Calculated properties

With GW (G0W0@PBE), we obtain for NaCl-type calcium monosulfide (at 1 GPa) a calculated electronic band gap of 4.1 eV. In experiments on CaS (Fm-3m) at ambient pressure, the band gap is 4.4 eV (indirect).
With r2SCAN, we obtain for CuPdF4 (space group C2/m, no. 12) a calculated electronic band gap of 1.1 eV.
With r²SCAN+rVV10, we obtain for Ra3Ba5Pb4 (space group P-3m1, no. 164) a calculated electronic band gap of 0.0 eV.
Calculations on KZnP (space group P-6m2) with HSE06 yield a calculated electronic band gap of 1.6 eV.
With PBEsol, we obtain for CdZn5SeTe5 (space group P3m1, no. 156) (+2.4% isotropic strain within the (11-20) plane) a calculated electronic band gap of 0.2 eV.
Calculations on monobasic potassium phosphate (KH2PO4) (space group I-42d, no. 122) with DD-r²SCANH yield a calculated electronic band gap of 10.3 eV. In experiments on KH2PO4 (I-42d), the band gap is 7.6 eV (tetragonal paraelectric).
With HSE06, we obtain for BaYCuS3 (space group Cmcm, no. 63) a calculated electronic band gap of 2.1 eV.
With PBEsol, we obtain for TiNbB2 (space group Pmn21, no. 31) a calculated electronic band gap of 0.0 eV.
With DD-r²SCANH with spin-orbit coupling, we obtain for Ca2InTa3O10 (space group P4/mmm, no. 123) a calculated electronic band gap of 3.4 eV.
Calculations on Ca2ZnN2 (space group I4/mmm) with PBE0@PBE yield a calculated electronic band gap of 2.5 eV. In the lab, it shows a band gap of 1.6 eV (crystalline Ca2ZnN2, powder).
Calculations on wurtzite zinc monoxide with HSE06@PBE yield a calculated electronic band gap of 2.6 eV. Experiment gives it a band gap of 3.35 eV (hexagonal).
With HSE06, we obtain for SrSeBr (space group P21/c, no. 14) a calculated electronic band gap of 1.8 eV.